{"formula": "FeAuO₄", "sg": "#109", "xc": "HSE06", "maximum absolute local magnetic moment on Fe (atomic-sphere integration) [μ_B]": 3.94}
{"formula": "CuIr₂O₆", "sg": "#136", "xc": "HSE06", "maximum absolute local magnetic moment on Cu (atomic-sphere integration) [μ_B]": 0.83, "maximum absolute local magnetic moment on Ir (atomic-sphere integration) [μ_B]": 0.72, "maximum absolute local magnetic moment on O (atomic-sphere integration) [μ_B]": 0.26}
{"formula": "Co₂MnO₆", "sg": "#2", "xc": "HSE06", "maximum absolute local magnetic moment on Mn (atomic-sphere integration) [μ_B]": 2.64, "maximum absolute local magnetic moment on Co (atomic-sphere integration) [μ_B]": 1.03}
{"formula": "RaCo2(PO4)2", "sg": "R-3", "xc": "HSE06", "maximum absolute local magnetic moment on Co (atomic-sphere integration) [μ_B]": 2.64}
{"formula": "Co₂Br₃Cl", "sg": "#25", "xc": "HSE06", "maximum absolute local magnetic moment on Co (atomic-sphere integration) [μ_B]": 2.60}
{"formula": "Na₂CuHgBr₆", "sg": "#1", "xc": "HSE06", "maximum absolute local magnetic moment on Cu (atomic-sphere integration) [μ_B]": 0.56}
{"formula": "CeTa₃O₉", "sg": "#12", "xc": "HSE06", "maximum absolute local magnetic moment on Ce (atomic-sphere integration) [μ_B]": 0.95}
{"formula": "Sr3BiO6", "sg": "R-3", "xc": "HSE06", "maximum absolute local magnetic moment on O (atomic-sphere integration) [μ_B]": 0.17}
{"formula": "Ba₃SrFe₂O₉", "sg": "#164", "xc": "HSE06", "maximum absolute local magnetic moment on Fe (atomic-sphere integration) [μ_B]": 2.77}
{"formula": "Fr2MoOF5", "sg": "I4mm", "xc": "HSE06", "maximum absolute local magnetic moment on Mo (atomic-sphere integration) [μ_B]": 0.45}
{"formula": "HgCoPuO6", "sg": "P-31c", "xc": "HSE06", "maximum absolute local magnetic moment on Pu (atomic-sphere integration) [μ_B]": 1.39, "maximum absolute local magnetic moment on O (atomic-sphere integration) [μ_B]": 0.10}
{"formula": "CsMo₄O₄(P₃O₁₀)(P₂O₇)₂", "sg": "#2", "xc": "HSE06", "maximum absolute local magnetic moment on Mo (atomic-sphere integration) [μ_B]": 0.42}
{"formula": "YTiSi2O7", "sg": "C2", "xc": "HSE06", "maximum absolute local magnetic moment on Ti (atomic-sphere integration) [μ_B]": 0.72}
{"formula": "Li₃MnF₅", "sg": "#2", "xc": "HSE06", "maximum absolute local magnetic moment on Mn (atomic-sphere integration) [μ_B]": 4.22}
{"formula": "BaCuCoF₆", "sg": "#5", "xc": "HSE06", "maximum absolute local magnetic moment on Co (atomic-sphere integration) [μ_B]": 2.64, "maximum absolute local magnetic moment on Cu (atomic-sphere integration) [μ_B]": 0.83}
{"formula": "Ca₃Ni₃(AsO₄)₄", "sg": "#14", "xc": "HSE06", "maximum absolute local magnetic moment on Ni (atomic-sphere integration) [μ_B]": 1.71}
{"formula": "Li₂CeVO₄", "sg": "#119", "xc": "HSE06", "maximum absolute local magnetic moment on V (atomic-sphere integration) [μ_B]": 2.08}
{"formula": "Rb3U2Ge2O11", "sg": "P21/c", "xc": "HSE06", "maximum absolute local magnetic moment on U (atomic-sphere integration) [μ_B]": 0.84}
{"formula": "V₅O₉", "sg": "#1", "xc": "HSE06", "maximum absolute local magnetic moment on V (atomic-sphere integration) [μ_B]": 1.46}
{"formula": "FrVI3", "sg": "P63/mmc", "xc": "HSE06", "maximum absolute local magnetic moment on V (atomic-sphere integration) [μ_B]": 2.67}
{"formula": "α-Mn₂O₃", "sg": "#61", "measured": "ordered moment = 4.2 μB (for Mn, 2 K, neutron powder diffraction)", "xc": "HSE06", "maximum absolute local magnetic moment on Mn (atomic-sphere integration) [μ_B]": 3.40}
{"formula": "NaCoMnCl6", "sg": "C2/c", "xc": "HSE06", "maximum absolute local magnetic moment on Mn (atomic-sphere integration) [μ_B]": 3.77, "maximum absolute local magnetic moment on Co (atomic-sphere integration) [μ_B]": 2.67}
{"formula": "SrCu₂(TeO₃)₂Cl₂", "sg": "#4", "xc": "HSE06", "maximum absolute local magnetic moment on Cu (atomic-sphere integration) [μ_B]": 0.74}
{"formula": "Rb₂HgF₅", "sg": "#15", "xc": "HSE06", "maximum absolute local magnetic moment on Hg (atomic-sphere integration) [μ_B]": 0.36, "maximum absolute local magnetic moment on F (atomic-sphere integration) [μ_B]": 0.17}
{"formula": "AgVAsO6", "sg": "C2/c", "xc": "HSE06", "maximum absolute local magnetic moment on Ag (atomic-sphere integration) [μ_B]": 0.54}
{"formula": "Ca₃Fe₆Sn₂O₁₆", "sg": "#6", "xc": "HSE06", "maximum absolute local magnetic moment on Fe (atomic-sphere integration) [μ_B]": 4.03, "maximum absolute local magnetic moment on O (atomic-sphere integration) [μ_B]": 0.31}
{"formula": "Tl₃Fe₂PaO₆", "sg": "#164", "xc": "HSE06", "maximum absolute local magnetic moment on Fe (atomic-sphere integration) [μ_B]": 3.32, "maximum absolute local magnetic moment on O (atomic-sphere integration) [μ_B]": 0.10}
{"formula": "Ba₃Mn₂ScO₉", "sg": "#164", "xc": "HSE06", "maximum absolute local magnetic moment on Mn (atomic-sphere integration) [μ_B]": 2.56, "maximum absolute local magnetic moment on O (atomic-sphere integration) [μ_B]": 0.26}
{"formula": "K₂Co₃V₂O₈(OH)₂", "sg": "#12", "xc": "HSE06", "maximum absolute local magnetic moment on Co (atomic-sphere integration) [μ_B]": 2.61}
{"formula": "LiCe₃S₆", "sg": "#36", "xc": "HSE06", "maximum absolute local magnetic moment on Ce (atomic-sphere integration) [μ_B]": 0.65, "maximum absolute local magnetic moment on S (atomic-sphere integration) [μ_B]": 0.11}
{"formula": "SrMnF₄", "sg": "#88", "xc": "HSE06", "maximum absolute local magnetic moment on Mn (atomic-sphere integration) [μ_B]": 4.19}
{"formula": "CsK₂Cu₂Cl₇", "sg": "#139", "xc": "HSE06", "maximum absolute local magnetic moment on Cu (atomic-sphere integration) [μ_B]": 0.70}